Simulation summary

## NbNi2 [I4/mmm]
r²SCAN results
formation energy: -0.2 eV atom⁻¹

## CaAl2Si2-type BaMg2As2 [P-3m1], interstitial barium, optimal growth conditions for forming the defect
r2SCAN+rVV10 with HSE06 band edges results
remark: further charges may be stable
formation energy ΔEf with the Fermi level at the center of the bandgap: 1.98 eV

## IrSbP [P21/c], electrons
HSE06 + spin-orbit coupling results
Seebeck coefficient (1e+18 cm⁻³ doping, 900 K): -773 μV K⁻¹
Seebeck coefficient (1e+19 cm⁻³ doping, 900 K): -588 μV K⁻¹
Seebeck coefficient (1e+20 cm⁻³ doping, 900 K): -391 μV K⁻¹
Seebeck coefficient (1e+21 cm⁻³ doping, 900 K): -200 μV K⁻¹

## CoSn4(110) [Ccce], 10.9 Å thick film
DFT-LDA results
remark: doubtful: it includes the strain energy of another functional's geometry
surface energy per unit area: 0.8 J m-2

## silicon aluminum oxide glass (Si0.78Al0.22O1.89)
r²SCAN results
remark: a learned potential made the glass
total dielectric constant (electronic + ionic): 4.404

## BaSi [Pnma]
r²SCAN results
density of states at the Fermi level: 0.18 per eV per atom

## Tl4PoBr2 [I-42d]
r2SCAN+rVV10 results
barycentre of the filled part of the Br 4p band referenced to the valence band edge Ev: -2.88 eV

## FeRh2O6 [P-31m]
HSE results
calculated single-spin-channel band gap: 2.45 eV

## LaNiCu2 [Cmcm]
r²SCAN results
imaginary dielectric function ε2 (interband only) at 0.5 eV: 64
imaginary dielectric function ε2 (interband only) at 0.75 eV: 52
imaginary dielectric function ε2 (interband only) at 1 eV: 32
imaginary dielectric function ε2 (interband only) at 1.25 eV: 24
imaginary dielectric function ε2 (interband only) at 1.5 eV: 17
imaginary dielectric function ε2 (interband only) at 2 eV: 17

## Ca2GaSbSe5 [Cmc21], at 300 K
r2SCAN+rVV10 results
cubic-to-harmonic force ratio in percent at classical thermal displacements: 19
percentage contribution of four-phonon processes to the scattering of heat-carrying phonons: 9
coherence contribution to lattice thermal conductivity in percent: 27

## Ca2AuZn4Ge3 [P-4m2]
r²SCAN results
minimum zinc–germanium bond distance d_min: 2.43 Å
minimum gold–zinc bond distance d_min: 2.58 Å
minimum calcium–zinc bond distance d_min: 3.19 Å

## La4RuIr2 [C2/m]
r²SCAN results
density of states at the Fermi level with spin-orbit coupling: 0.51 per eV per atom
cohesion energy calculated with SO coupling: 5.46 eV atom⁻¹

## Hf3N4 [C2/m]
r²SCAN results
∂Eg/∂p: -19.9 meV/GPa
calculated V(dE_g/dV): 4.13 eV
calculated direct band gap deformation potential ∂Eg,dir/∂ln V: 4.45 eV
bulk modulus −V(∂P/∂V): 207 GPa
experiment: Hf3N4 (I-43d): bulk modulus = 227 GPa (powder, compression measurements)

## Pd (001)/corundum-type Al2O3 (11−20) stack
r2SCAN+rVV10 results
remark: this method failed a lab check: a work of adhesion's change between two substrates
separation work: 1.38 J m-2
work of adhesion Wad (at most 2γ_metal): 1.38 J m-2
contact angle θ: 110 degrees
experiment: Pd on Al2O3: work of adhesion = 0.735 J/m² (liquid metal, at metal's melting point)

## LaCrOSe2 [C2/m]
r²SCAN results
K0: 95 GPa

## LaMg6Ga2 [P4/mmm]
r²SCAN results
energy released on reaction with solid magnesium: 0.00 eV per Mg atom
first-step magnesium uptake by weight of starting material: 0.0 %